First-principles data

- monoclinic AgNiZn₄ (space group C2/m, no. 12): PBEsol+DMFT linear specific heat coefficient γ 4.650 mJ/(mol K²)
- orthorhombic NaAl(CO₃)(OH)₂ (space group Imma, no. 74): r2SCAN meta-GGA isochoric heat capacity CV at T = 50 K 17 J/(mol K), isochoric heat capacity CV at T = 100 K 52 J/(mol K), isochoric heat capacity CV at T = 200 K 103 J/(mol K), isochoric heat capacity CV at T = 298 K 138 J/(mol K), isochoric heat capacity CV at T = 600 K 193 J/(mol K), isochoric heat capacity CV at T = 1000 K 218 J/(mol K); vs measured: heat capacity 142.59 J/(mol K) (dawsonite, 298.15 K)
- tetragonal Pt₃Si₄Sr₂Zn (space group P-4m2, no. 115): r2SCAN meta-GGA distance to the convex hull 9 meV/atom, atomization energy per atom 4.92 eV atom⁻¹, DOS(EF) 0.36 per eV per atom, band-structure Sommerfeld coefficient γ_band 8.6 mJ/(mol K²), density ρ 8.47 g/cc, E_form (SOC) -0.833 eV atom⁻¹
- cubic Mg₂₃SiY₆ (space group Fm-3m, no. 225): r2SCAN meta-GGA distance to the convex hull 0.0 meV/atom, atomization energy per atom 2.44 eV atom⁻¹, DOS(EF) 0.53 per eV per atom, band-structure Sommerfeld coefficient γ_band 37.2 mJ/(mol K²), density ρ 2.55 g/cc
- monoclinic IrPt₆Zn (space group C2/m, no. 12): r2SCAN meta-GGA distance to the convex hull 87 meV/atom, atomization energy per atom 5.45 eV atom⁻¹, DOS(EF) 1.19 per eV per atom, band-structure Sommerfeld coefficient γ_band 22.48 mJ/(mol K²), density ρ 19.85 g/cc, E_form (SOC) -0.112 eV atom⁻¹
- tetragonal AgAlBaSn₂ (space group I-4m2, no. 119): r2SCAN meta-GGA distance to the convex hull 43 meV/atom, atomization energy per atom 3.40 eV atom⁻¹, DOS(EF) 0.22 per eV per atom, band-structure Sommerfeld coefficient γ_band 2.60 mJ/(mol K²), density ρ 6.24 g/cc, E_form (SOC) -0.392 eV atom⁻¹
- orthorhombic Al₂B₂Fe₃ (space group Cmmm, no. 65): PBEsol+DMFT linear specific heat coefficient γ 32.844 mJ/(mol K²)
- cubic Ba₂GaSn₆ (space group Fm-3m, no. 225): r2SCAN meta-GGA distance to the convex hull 125 meV/atom, atomization energy per atom 3.29 eV atom⁻¹, DOS(EF) 0.40 per eV per atom, band-structure Sommerfeld coefficient γ_band 8.46 mJ/(mol K²), density ρ 6.24 g/cc, E_form (SOC) -0.353 eV atom⁻¹
- Cs2RbV3F12 (space group P-1): r2SCAN+U vibrational entropy at 50 K 79 J/(mol K), vibrational entropy at 100 K 193 J/(mol K), vibrational entropy at 200 K 383 J/(mol K), vibrational entropy at 298 K 527 J/(mol K), vibrational entropy at 600 K 815 J/(mol K), vibrational entropy at 1000 K 1039 J/(mol K)
- YbAs (space group Fm-3m): r2SCAN meta-GGA distance to the convex hull 0.0 meV/atom, atomization energy per atom 3.85 eV atom⁻¹, DOS(EF) 2.26 per eV per atom, band-structure Sommerfeld coefficient γ_band 10.68 mJ/(mol K²), density ρ 8.54 g/cc, E_form (SOC) -1.459 eV atom⁻¹; vs measured: Sommerfeld coefficient 270 mJ/(mol K²) (from the specific heat), density 8520 kg/m³ (NaCl structure, single crystal, X-ray lattice constants), formation enthalpy -61.8 kcal/mol, or -1.34 eV/atom (NaCl structure)
- orthorhombic AlCaCu (space group Pnma, no. 62): r2SCAN meta-GGA distance to the convex hull 5 meV/atom, atomization energy per atom 3.48 eV atom⁻¹, DOS(EF) 0.30 per eV per atom, band-structure Sommerfeld coefficient γ_band 2.13 mJ/(mol K²), density ρ 3.67 g/cc
- tetragonal Au₂InNi (space group I4/mmm, no. 139), in the Au₂AgIn lattice: PBEsol+DMFT linear specific heat coefficient γ 9.312 mJ/(mol K²)